Computed values

| Compound | Symmetry | System | Theory | Result | expt. |
|---|---|---|---|---|---|
| Ca in a 20 nm thick Ga₂₆In₁₀N₃₆ layer | - | - | VASP (PBE+U) | energy of the defect level above the VB edge 0.5207 eV; base-10 logarithm of the SRH lifetime τ_SRH -3.90 s | - |
| zinc-blende AlP | F-43m | +1.2% biaxial strain in the (001) plane | HSE06@PBE | calculated Eg^dir 3.978 eV | unstrained AlP (F-43m): smallest direct gap = 3.62 eV (experimental value from Madelung's handbook) |
| KLiTe | P4/nmm | carriers: electrons | PBEsol, with HSE06's band energies | electron mobility μe along the most favorable axis, from full electron–phonon matrix elements 110 cm²/(V s); ab-plane electron mobility μe for tetragonal, trigonal or hexagonal symmetry 110 cm²/(V s); electron mobility along [001] (tetragonal) or [0001] (trigonal or hexagonal) 100 cm²/(V s); weighted electron mobility μ(m*_DOS/me)^(3/2) 14 cm²/(V s); electron momentum relaxation time 16 fs; relative contribution of acoustic phonons to the resistivity for conduction electrons, to the nearest 5 per cent 5 % | - |
| RbCl | Pm3̄m | - | HSE06 | calculated minimum direct energy gap 6.59 eV | RbCl (Fm-3m): band gap = 8.3 eV |
| WMo₂ | P3̄m1 | (0001)-plane biaxial strain: -0.5% | PET-MAD-S 1.6 (machine-learned potential) | strain energy Es 0.927 meV/atom; mean in-plane normal stress in the tension-positive convention -1.869 GPa | - |
| CaMg6B2 | P3m1 | - | PBEsol | atomic volume 19.1 A^3/atom | - |
| NaAsTe₂ | C2 | - | r2SCAN+rVV10 | atomic volume 30.1 A^3/atom | - |
| Heusler Ni₂ZrAl | - | - | PBEsol | magnetization M 0.00 μB/atom | - |